First-principles data

- Y3Co2Sn3 (C2/m), (010) surface, 6.5 Å film: HSE06 hybrid DFT work function Φ 4.2 eV
- Zn2Sc5Sb (I4/mcm, #140): r2SCAN meta-GGA electric field gradient Vzz at Zn -4.36 ×10²¹ V/m², electric field gradient asymmetry η at the zinc nucleus 0.59, abs(CQ) for Zn 12.9 MHz, position of the highest-frequency peak in the zinc NQR spectrum 3.64 MHz, electric field gradient Vzz at Sb -4.97 ×10²¹ V/m², electric field gradient asymmetry η at the antimony nucleus 0.00
- BaAg2SnSe3S (P1), electrons: HSE06+SOC (PF/τ)_max (300 K, abs(S) ≥ 100 μV/K) 2.2 ×10¹⁰ W/(m K² s), (PF/τ)_max (600 K, abs(S) ≥ 100 μV/K) 6.2 ×10¹⁰ W/(m K² s), (PF/τ)_max (900 K, abs(S) ≥ 100 μV/K) 16 ×10¹⁰ W/(m K² s)
- A15 Ti3Sb: WC calculated band gap Eg 0.0 eV; vs expt.: band gap 0 eV (a metal, no gap)